With DFT (r2SCAN), we obtain for Sr2IrO4 (distrontium iridium tetroxide) [I41/acd, No. 142] a volume V at T = 300 K of 14.04 Å^3/atom, a density at 300 K of 7.29 g/cm³, a B_static of 142 GPa and a bulk modulus B at 0 K of 138 GPa. Measurements on Sr2IrO4 (I41/acd) find a volume of 13.89 Å³/atom (diffraction) and a bulk modulus of 162 GPa (20 K, synchrotron powder XRD in a diamond anvil cell with helium).
With r2SCAN+rVV10, we obtain for IrAlMgNaO6 [R3, No. 146] a formation energy from the elements of -2.02 eV/atom.
Calculations on ZrCe2Tl3Se6 [C2/m, No. 12] with r2SCAN+rVV10 yield an energy above hull (E_hull) of 52 meV per atom, a cohesive energy of 4.57 eV/atom, a ρ_calc of 6.93 g/cm³ and a formation energy per atom including spin-orbit coupling of -1.367 eV/atom.
With r2SCAN+rVV10, we obtain for TlRbFr2Cl6 [Fm-3m, No. 225] a calculated direct gap Eg^dir of 3.05 eV, a calculated electronic band gap Eg with SOC included of 3.02 eV and a calculated minimum vertical band gap in the presence of SOC of 3.05 eV.
Calculations on ZrSrAs2 [R3m, No. 160] with r2SCAN+rVV10 yield an unsigned quadrupole coupling constant (QCC) of Zr of 12.3 MHz and a Zr NQR frequency ν_NQR (highest line) of 3.70 MHz.
With DFT (r2SCAN), we obtain for Ru2VTi [P4/mmm, No. 123] a reflectance at 450 nm of 64 %, a reflectance at 550 nm of 61 %, a reflectance at 633 nm of 59 % and a reflectance at 650 nm of 59 %.
With DFT (r2SCAN), we obtain for V4SnGeN2 [P-6m2] a spectral width of the hyperbolic regime of 0.00 eV and a mean ε2 over 800–2500 nm (interband only, no Drude term) of 39.
With DFT-PBEsol, we obtain for PtPd [R-3m, No. 166] a minimum optical phonon frequency ω_min at the Γ point (imaginary modes negative) of 59.24 1/cm.
Calculations on TaNbSe3 [P21/m] with DFT (r2SCAN) yield a ρ × λ (worst axis) of 75.1 ×10⁻¹⁶ Ω m².
Calculations on La2Pd2SbAs [P-6m2] with DFT (r2SCAN) yield an unsigned quadrupole coupling constant (QCC) of Sb of 79.7 MHz, a Sb NQR frequency ν_NQR (highest line) of 23.9 MHz, a Vzz(As) of -10.5 ×10²¹ V/m², an arsenic electric field gradient (EFG) asymmetry parameter of 0.00, an unsigned quadrupole coupling constant (QCC) of As of 79.2 MHz and an As NQR frequency ν_NQR (highest line) of 39.6 MHz.
Calculations on Co2LaB6 [Immm, No. 71] with DFT (r2SCAN) yield a real part of the dielectric function at 633 nm of 2.3 and an Im(ε) at 633 nm of 17.
Calculations on BaSiF6 (barium silicofluoride) [R-3, No. 148] (in the SrSiF6 lattice) with DFT-PBEsol (remark: doubtful) yield a directional harmonic mean hole mass ⟨1/mh*⟩⁻¹ of 4.486 m_0.
With SevenNet-0 (machine-learned potential), we obtain for Zn4RhSc [F-43m, No. 216] (-1.2% uniaxial strain parallel to [001]) a strain energy of 0.185 meV per atom and a σ (uniaxial, tension positive) of -0.316 GPa.
Calculations on Hf6N5 [C2/m, No. 12] with DFT (r2SCAN) yield an atomic volume of 12.6 Å^3/atom.
With r2SCAN+U, we obtain for NiScGaO4 [Imma] a G of 84.5 GPa, a modulus of elasticity in tension of 221 GPa, a Poisson's ratio ν of 0.31, a ρ_calc of 5.20 g/cm³, a bulk modulus of 194 GPa and a universal elastic anisotropy (AU) of 0.17.
Calculations on Pt4SeS3 [P2, No. 3] with DFT (r2SCAN) yield a G of 51 GPa and a modulus of elasticity in tension of 137 GPa.